First-principles data

According to r2SCAN+U, orthorhombic Cu3O4V (C222, No. 21) has a formation energy of -1.3 eV/atom.

At the DFT (LDA) level, monoclinic C2H9N4Te4P (Cc, No. 9) (remark: doubtful: it includes the strain energy of another functional's geometry) shows a formation energy of -0.2 eV/atom.

At the PET-MAD-S 1.6 (machine-learned potential) level, monoclinic Mo2Si4TaTi (Pm, No. 6) shows a formation energy of -0.5 eV/atom.

According to DFT-r2SCAN, tetragonal Ca3S4Sr (P4/mmm, No. 123) has a formation energy of -2.4 eV/atom.

According to r2SCAN+rVV10, rhombohedral ISeSrTl (R3m, No. 160) has a formation energy of -1.5 eV/atom.

According to r2SCAN+rVV10, trigonal BiCs3S9U2 (P-3m1, No. 164) has a formation energy of -1.3 eV/atom.

At the DFT-r2SCAN level, monoclinic Mo2Nb4Ti3 (C2/m, No. 12) shows a formation energy of 0.0 eV/atom.

At the DFT-r2SCAN level, tetragonal CrNiPt2 (P4/mmm, No. 123) shows a formation energy of -0.3 eV/atom.

At the DFT-PBEsol level, alpha-ThSi2-type LaSi2 (I41/amd) shows a formation energy of -0.7 eV/atom. When it is measured, the formation enthalpy is -44.4 kcal/mol, or -0.642 eV/atom (298 K).

At the SCAN level, SrMgPt2Sn (I-4m2) shows a formation energy of -1.0 eV/atom.

According to DFT-r2SCAN, orthorhombic AlAuNbZn (Pmmm, No. 47) has a formation energy of -0.3 eV/atom.

According to DFT-r2SCAN, orthorhombic CuFe2Ge2 (Pmma, No. 51) has a formation energy of 0.0 eV/atom.

At the DFT-r2SCAN level, Ni4BP (P4/mmm) shows a formation energy of -0.4 eV/atom.

According to r2SCAN+rVV10, tetragonal At6Fr2Nb (I4/mmm, No. 139) has a formation energy of -0.9 eV/atom.

At the DFT-r2SCAN level, Li7V5S12 (P-1) shows a formation energy of -1.3 eV/atom.

According to DFT-r2SCAN, orthorhombic AlCa2In (Amm2, No. 38) has a formation energy of -0.4 eV/atom.

According to r2SCAN+rVV10, monoclinic C6H10Cl6O2 (P2_1/c, No. 14) has a formation energy of -0.3 eV/atom.

According to DFT-r2SCAN, monoclinic P4V (C2/m, No. 12) has a formation energy of -0.4 eV/atom.

At the WC level, rhombohedral La4O9Sr3 (R3, No. 146) (remark: doubtful: it includes the strain energy of another functional's geometry) shows a formation energy of -3.2 eV/atom.

According to PET-OMat-S (machine-learned potential), tetragonal BLaPt3 (P4mm, No. 99) has a formation energy of -0.9 eV/atom.

According to DFT (LDA), hexagonal Ga2Pu (P6/mmm, No. 191) (remark: doubtful: it relaxed to a cell whose proportions differ from the given one's by over 8%) has a formation energy of -0.4 eV/atom. Measurements on Ga2Pu (P6/mmm) find a formation enthalpy of -189.9 kJ/mol (solution calorimetry).

According to r2SCAN+rVV10, tetragonal AsBe2I (I-42d, No. 122) has a formation energy of -0.3 eV/atom.

According to r2SCAN+rVV10, Tl2W3Te7I6 (P31m) has a formation energy of -0.2 eV/atom.

According to HSEsol, monoclinic Cd31GeS8Se24 (Cm, No. 8) has a formation energy of -0.7 eV/atom.